As measured, CeBr3 (P63/m, Z = 2, single crystal) is found to have a volume of the conventional unit cell of 244.2 Å³. CuAl2O4 (Fd-3m, 56 atoms per cell, X-ray diffraction) was studied experimentally, and its volume of the conventional unit cell equals 528.1 Å³. As measured, HoPt3 (Pm-3m, 4 atoms per cell, X-ray powder diffraction) is found to have a volume of the conventional unit cell of 67.12 Å³. Ni3Ag2P3HO12 (Ima2, Z = 4, 296 K, diffraction) was studied experimentally, and its volume of the conventional unit cell equals 905 Å³. As measured, LuB6 (cubic, CsCl type, Pm-3m, 7 atoms per cell) is found to have a volume of the conventional unit cell of 69.43 Å³. As measured, Ag4SN2O2 (Pna21, Z = 4, diffraction) is found to have a volume of the conventional unit cell of 539 Å³. As measured, Rh (fcc, Fm-3m, 4 atoms per cell) is found to have a volume of the conventional unit cell of 55.74 Å³. USiO4 (coffinite, I41/amd, 24 atoms per cell, synthetic) was studied experimentally, and its volume of the conventional unit cell equals 304.5 Å³. Cs2TeBr6 (Fm-3m, Z = 4, diffraction) was studied experimentally, and its volume of the conventional unit cell equals 1291 Å³. As measured, C9H9ClN2O2 (P-1, 46 atoms per cell, 298 K, diffraction) is found to have a volume of the conventional unit cell of 469.3 Å³. Si (diamond, Fd-3m, 8 atoms per cell, 290 K) was studied experimentally, and its volume of the conventional unit cell equals 159.2 Å³. NaN3 (F5_1 type, R-3m, hexagonal axes, Z = 3) was studied experimentally, and its volume of the conventional unit cell equals 174.4 Å³. As measured, Li2MoO4 (Fd-3m, Z = 8, powder XRD) is found to have a volume of the conventional unit cell of 603.4 Å³. As measured, Gd2MgGe2 (P4/mbm, Z = 2, diffraction) is found to have a volume of the conventional unit cell of 227.7 Å³. As measured, Y2Ti2O7 (Fd-3m, 88 atoms per cell, 293 K, diffraction) is found to have a volume of the conventional unit cell of 1030 Å³. CsCdBr3 (P63/mmc, 10 atoms per cell, X-ray diffraction) was studied experimentally, and its volume of the conventional unit cell equals 342.9 Å³. BaS (cubic, Fm-3m, Z = 4, 298 K) was studied experimentally, and its volume of the conventional unit cell equals 260.6 Å³. As measured, Mo2Zr (MgCu2 type, Fd-3m, 24 atoms per cell) is found to have a volume of the conventional unit cell of 427 Å³. As measured, SiAs2 (Pa-3, 12 atoms per cell, diffraction) is found to have a volume of the conventional unit cell of 218.5 Å³. As measured, FeCr2O4 (spinel, Fd-3m, Z = 8) is found to have a volume of the conventional unit cell of 587.6 Å³. Mn4N (perovskite, Pm-3m, 5 atoms per cell) was studied experimentally, and its volume of the conventional unit cell equals 57.38 Å³. As measured, XeF2 (solid, I4/mmm, Z = 2) is found to have a volume of the conventional unit cell of 131 Å³. As measured, Pr3Si2S8Br (C2/c, Z = 4, diffraction) is found to have a volume of the conventional unit cell of 1299 Å³. As measured, V3S4 (P63/m, 14 atoms per cell, 295 K, diffraction) is found to have a volume of the conventional unit cell of 237.9 Å³. Eu2Ir2O7 (Fd-3m, 88 atoms per cell, 295 K, powder XRD) was studied experimentally, and its volume of the conventional unit cell equals 1097 Å³. As measured, FeSb2 (marcasite, Pnnm, 6 atoms per cell, single crystal) is found to have a volume of the conventional unit cell of 121 Å³. HfMn (Ti2Ni type, Fd-3m, 96 atoms per cell) was studied experimentally, and its volume of the conventional unit cell equals 1648 Å³. SrZn11 (I41/amd, Z = 4, 298 K, diffraction) was studied experimentally, and its volume of the conventional unit cell equals 797.1 Å³. As measured, AlAsO4 (P3121, Z = 3, 173 K, diffraction) is found to have a volume of the conventional unit cell of 245 Å³. As measured, BaYb2Se4 (Pnma, Z = 4, 100 K, diffraction) is found to have a volume of the conventional unit cell of 769.3 Å³. NiH4C6SN2Cl2 (Pmma, Z = 2, 293 K, diffraction) was studied experimentally, and its volume of the conventional unit cell equals 399 Å³. Al13Tl3S21 (Cm, Z = 4, 295 K, diffraction) was studied experimentally, and its volume of the conventional unit cell equals 3382 Å³.